First-principles data

Task: estimate the r2SCAN meta-GGA result for Zr3SiS4 in R-3m, No. 166.
Answer: calculated E_g 0.00 eV

Q: What does PBEsol+DMFT give for CdSr2RhO5 in Immm, No. 71 (-1.5% (001) biaxial strain)?
A: The calculated E_g is 0.00 eV.

Q: What does HSE06 hybrid DFT give for Hf4CuGaC2 in P-6m2, No. 187?
A: The calculated E_g is 0.00 eV.

Q: What does OFR2 give for Na2CdSnS4 in C2?
A: The calculated E_g is 2.06 eV.

Task: estimate the r2SCAN+rVV10 result for C11H9BrO4 in P2_1, No. 4.
Answer: calculated E_g 2.24 eV

Task: estimate the HSE06 hybrid DFT result for CrCdO6I in P-31m, No. 162.
Answer: calculated E_g 0.00 eV

Q: What does r2SCAN meta-GGA give for FeRuN4 in P2/m, No. 10 (superlattice period 1 + 1)?
A: The calculated E_g is 0.00 eV.

In the lab, CuSbS2 (Pnma) shows a band gap of 1.5 eV.
Q: What does r2SCAN+D3(BJ)-ATM give for chalcostibite copper antimony disulfide?
A: The calculated E_g is 1.01 eV.

Q: What does r2SCAN+D4 give for C4H5F3O3 in P-1, No. 2 (1.5 GPa)?
A: The calculated E_g is 5.40 eV.

Q: What does r2SCAN meta-GGA give for BeSi3H6 in P-1?
A: The calculated E_g is 2.68 eV.

Task: estimate the DFT-LDA result for Zr2SiC in P6_3/mmc, No. 194 (in the Zr2GaC lattice).
Answer: calculated E_g 0.00 eV

Experimentally, CuCrS2 (R3m) has a band gap of 0.83 eV (nanostructure, UV-vis-NIR absorption).
Task: estimate the HSE06 hybrid DFT result for copper chromium disulfide in P3m1, No. 156.
Answer: calculated E_g 1.43 eV

Q: What does HSE06 hybrid DFT give for SrC2O4·H2O in P-1, No. 2?
A: The calculated E_g is 5.33 eV.

Q: What does r2SCAN meta-GGA give for Fe2NbSi in Fm-3m?
A: The calculated E_g is 0.00 eV.

Task: estimate the r2SCAN meta-GGA result for Zr5PdZn4 in P4/mmm, No. 123.
Answer: calculated E_g 0.00 eV

Task: estimate the HSE06 hybrid DFT result for a chemically disordered alloy of Cu2HgGe0.733Sn0.267S4 in I-42m, No. 121.
Answer: calculated E_g 0.97 eV